Calculated properties

According to r²SCAN, monoclinic PdPt3B2 (Pm) has an energy above the ground-state hull of 0.0 meV per atom, an atomization energy per atom of 5.89 eV atom⁻¹, a DOS at the Fermi level of 0.21 per eV per atom, a γ_band of 3.00 mJ/(mol K²), a crystallographic density D_x of 15.16 g/cc and a formation energy with SOC of -0.270 eV atom⁻¹.
At the PBEsol+DMFT level, Nb2C (P-3m1) (+2.4% shear strain between [1-100] and [11-20]) shows a γ_el of 2.937 mJ/(mol K²). Measurements on unstrained NbC0.5 (alloy, orthorhombic) find a Sommerfeld coefficient of 0.839 mJ/(mol K²).
At the r²SCAN level, tetragonal V2CoIr (P4/mmm) shows an energy above the ground-state hull of 119 meV per atom, an atomization energy per atom of 5.61 eV atom⁻¹, a DOS at the Fermi level of 1.01 per eV per atom, a γ_band of 9.56 mJ/(mol K²), a crystallographic density D_x of 11.55 g/cc and a formation energy with SOC of -0.317 eV atom⁻¹.
At the r²SCAN level, cubic Ba2ZnTeO6 (Fm-3m) shows a volume V at T = 300 K of 13.73 A^3/atom, a density ρ at T = 300 K of 6.82 g/cc, a B_static of 132 GPa, a K(T = 0 K) of 128 GPa, a K(T = 300 K) of 124 GPa and a heat capacity at constant pressure (T = 300 K) of 210 J/(mol K). Experimentally, Ba2ZnTeO6 (12-layer polytype, R-3m) has a bulk modulus of 108 GPa (powder, synchrotron X-ray diffraction in a diamond anvil cell with neon).
According to r²SCAN, monoclinic Sr6IrZn2 (P21/c) has an energy above the ground-state hull of 66 meV per atom, an atomization energy per atom of 2.46 eV atom⁻¹, a DOS at the Fermi level of 0.64 per eV per atom, a γ_band of 13.68 mJ/(mol K²), a crystallographic density D_x of 4.01 g/cc and a formation energy with SOC of -0.128 eV atom⁻¹.
According to r2SCAN+rVV10, monoclinic Pd2VTe3 (P21/m) has an energy above the ground-state hull of 115 meV per atom, an atomization energy per atom of 3.91 eV atom⁻¹, a DOS at the Fermi level of 0.53 per eV per atom, a γ_band of 7.44 mJ/(mol K²), a crystallographic density D_x of 7.55 g/cc and a formation energy with SOC of -0.347 eV atom⁻¹.
At the r²SCAN level, orthorhombic Ca3Ni2Sn3 (Cmcm) shows an energy above the ground-state hull of 8 meV per atom, an atomization energy per atom of 3.72 eV atom⁻¹, a DOS at the Fermi level of 0.68 per eV per atom, a γ_band of 12.80 mJ/(mol K²), a crystallographic density D_x of 5.30 g/cc and a formation energy with SOC of -0.557 eV atom⁻¹.
According to r²SCAN, Hf2MoRu (P4/mmm) has a min. optical phonon freq. at Γ (imag. as negative) of 107.1 cm⁻¹, a directionally averaged linear coefficient of thermal expansion (CTE) at 300 K of 7.185 ×10⁻⁶ K⁻¹, a linear thermal expansion coefficient perpendicular to the c axis at 300 K of 7.753 ×10⁻⁶ K⁻¹, a linear thermal expansivity along c at 300 K of 6.047 ×10⁻⁶ K⁻¹, a Gruneisen gamma at 300 K of 1.725 and a heat capacity at constant pressure (300 K) of 99.48 J/(mol K).
According to r²SCAN, orthorhombic lithium dihydrogen arsenate (LiH2AsO4) (Pna21) has a heat capacity at 50 K and constant volume of 21.6 J/(mol K), a heat capacity at 100 K and constant volume of 47.2 J/(mol K), a heat capacity at 200 K and constant volume of 87.2 J/(mol K), a heat capacity at 298 K and constant volume of 113.6 J/(mol K), a heat capacity at 600 K and constant volume of 156.0 J/(mol K) and a heat capacity at 1000 K and constant volume of 176.0 J/(mol K).
At the r²SCAN level, YScNi2Al4 (Amm2) shows an energy above the ground-state hull of 14 meV per atom, an atomization energy per atom of 4.65 eV atom⁻¹, a DOS at the Fermi level of 0.41 per eV per atom, a γ_band of 7.68 mJ/(mol K²) and a crystallographic density D_x of 4.46 g/cc.
According to r²SCAN, tetragonal TaNbZn2 (P4/mmm) has an energy above the ground-state hull of 99 meV per atom, an atomization energy per atom of 4.41 eV atom⁻¹, a DOS at the Fermi level of 0.41 per eV per atom, a γ_band of 3.84 mJ/(mol K²), a crystallographic density D_x of 10.63 g/cc and a formation energy with SOC of -0.076 eV atom⁻¹.
According to PBEsol+DMFT, tetragonal LaCoGe3 (I4mm) has a γ_el of 4.740 mJ/(mol K²). In experiments on it, the Sommerfeld coefficient is 4.4 mJ/(mol K²).
At the r²SCAN level, Hf4FeCoP2 (Pm) shows an energy above the ground-state hull of 73 meV per atom, an atomization energy per atom of 6.05 eV atom⁻¹, a DOS at the Fermi level of 0.46 per eV per atom, a γ_band of 8.72 mJ/(mol K²), a crystallographic density D_x of 11.38 g/cc and a formation energy with SOC of -0.852 eV atom⁻¹.
At the r2SCAN, harmonic level, CuB3SeS3 (C2/m) shows a r2SCAN ratio of the top to the bottom of the first phonon gap (1 if gapless) of 1.12, a phonon zero-point energy computed with the r2SCAN functional of 73.9 meV per atom and a vibrational entropy S_vib at 298 K (r2SCAN) of 149.6 J/(mol K).
At the r²SCAN level, Ta4CoP (I422) shows an energy above the ground-state hull of 0.0 meV per atom, an atomization energy per atom of 7.24 eV atom⁻¹, a DOS at the Fermi level of 0.32 per eV per atom, a γ_band of 4.50 mJ/(mol K²), a crystallographic density D_x of 14.67 g/cc and a formation energy with SOC of -0.595 eV atom⁻¹.
According to r²SCAN, Th2CF2 (P-3m1) has an energy above the ground-state hull of 0.0 meV per atom, an atomization energy per atom of 6.70 eV atom⁻¹, a DOS at the Fermi level of 0.28 per eV per atom, a γ_band of 3.30 mJ/(mol K²), a crystallographic density D_x of 9.97 g/cc and a formation energy with SOC of -2.435 eV atom⁻¹.
According to r²SCAN, monoclinic Ca6Pt2N (P21/c) has an energy above the ground-state hull of 23 meV per atom, an atomization energy per atom of 4.00 eV atom⁻¹, a DOS at the Fermi level of 0.45 per eV per atom, a γ_band of 9.54 mJ/(mol K²), a crystallographic density D_x of 4.63 g/cc and a formation energy with SOC of -0.796 eV atom⁻¹.
According to r²SCAN, rhombohedral Zr3Co8Ga (R3m) has an energy above the ground-state hull of 64 meV per atom, an atomization energy per atom of 5.03 eV atom⁻¹, a DOS at the Fermi level of 0.98 per eV per atom, a γ_band of 27.6 mJ/(mol K²) and a crystallographic density D_x of 8.35 g/cc.
According to PET-OMAD-S (machine-learned potential), zinc-blende SiGe (at 6 GPa) has a directionally averaged linear coefficient of thermal expansion (CTE) at 300 K of 1.625 ×10⁻⁶ K⁻¹, a Gruneisen gamma at 300 K of 0.285, a heat capacity at constant pressure (300 K) of 42.30 J/(mol K) and an entropy (298.15 K) of 51.00 J/(mol K).
According to r²SCAN, In6S7 (P21/m) has a vibrational entropy at 50 K of 73 J/(mol K), a vibrational entropy at 100 K of 181 J/(mol K), a vibrational entropy at 200 K of 352 J/(mol K), a vibrational entropy at 298 K of 469 J/(mol K), a vibrational entropy at 600 K of 688 J/(mol K) and a vibrational entropy at 1000 K of 852 J/(mol K).
According to PBEsol+DMFT, cubic Ru6CoCu (Pm-3) (on the lattice of Ru6CoAg) has a γ_el of 58.168 mJ/(mol K²).
At the r2SCAN+rVV10 level, rhombohedral AcHI (R-3m) shows an energy above the ground-state hull of 0.0 meV per atom, an atomization energy per atom of 3.75 eV atom⁻¹, a DOS at the Fermi level of 0.13 per eV per atom, a γ_band of 0.93 mJ/(mol K²), a crystallographic density D_x of 6.56 g/cc and a formation energy with SOC of -1.197 eV atom⁻¹.
At the r²SCAN level, monoclinic Mg2MnNbN4 (P2/m) shows an energy above the ground-state hull of 69 meV per atom, an atomization energy per atom of 5.04 eV atom⁻¹, a DOS at the Fermi level of 0.19 per eV per atom, a γ_band of 3.60 mJ/(mol K²) and a crystallographic density D_x of 5.20 g/cc.
According to r²SCAN, orthorhombic Ca4CuZn3 (Pmm2) has an energy above the ground-state hull of 2 meV per atom, an atomization energy per atom of 2.29 eV atom⁻¹, a DOS at the Fermi level of 0.67 per eV per atom, a γ_band of 12.72 mJ/(mol K²) and a crystallographic density D_x of 3.41 g/cc.
At the PET-OMat, harmonic, at constant volume, on a structure that the potential relaxed and DFT didn't level, monoclinic Sr4CoN3 (C2/m) shows a lattice specific heat C_v at 298 K (harmonic phonons, ML potential) of 179.2 J/(mol K).
At the r²SCAN level, Ti3Co2Pt (P4/mmm) shows an energy above the ground-state hull of 48 meV per atom, an atomization energy per atom of 5.42 eV atom⁻¹, a DOS at the Fermi level of 0.89 per eV per atom, a γ_band of 12.54 mJ/(mol K²), a crystallographic density D_x of 8.89 g/cc and a formation energy with SOC of -0.558 eV atom⁻¹.
According to r²SCAN, CoGa has a volumetric change from elements to compound of -22.3 %, a Δ_fH of -35.4 kJ/mol and an energy relative to competing phases of -10.4 kJ/mol.
According to r2SCAN, harmonic, monoclinic LiLa3SnTe3 (P21/m) (element: Li) has a r2SCAN ratio of the top to the bottom of the first phonon gap (1 if gapless) of 1, a phonon zero-point energy computed with the r2SCAN functional of 18.4 meV per atom, a vibrational entropy S_vib at 298 K (r2SCAN) of 363.2 J/(mol K), a Li phonon band center from r2SCAN of 128 cm⁻¹, a lithium mean force constant ⟨F⟩ calculated with r2SCAN of 7 N/m and a one-dimensional root-mean-square displacement of lithium at 0 K from r2SCAN of 0.1422 Å.
According to PBEsol+DMFT, the (111) surface of Y2FeGa6 (Fm-3m) (14.8 Å film) has a γ_el of 30.978 mJ/(mol K²).
According to r²SCAN, orthorhombic BaSr7Ca5 (Imm2) has an energy above the ground-state hull of 49 meV per atom, an atomization energy per atom of 1.89 eV atom⁻¹, a DOS at the Fermi level of 0.96 per eV per atom, a γ_band of 29.4 mJ/(mol K²) and a crystallographic density D_x of 2.22 g/cc.
At the r2SCAN, harmonic level, tetragonal ZrNb8 (I4/mmm) shows a r2SCAN ratio of the top to the bottom of the first phonon gap (1 if gapless) of 1, a phonon zero-point energy computed with the r2SCAN functional of 25.7 meV per atom and a vibrational entropy S_vib at 298 K (r2SCAN) of 333.9 J/(mol K).
According to r²SCAN, orthorhombic Ti8CoGa2 (Immm) has an energy above the ground-state hull of 79 meV per atom, an atomization energy per atom of 4.60 eV atom⁻¹, a DOS at the Fermi level of 0.59 per eV per atom, a γ_band of 15.4 mJ/(mol K²) and a crystallographic density D_x of 5.43 g/cc.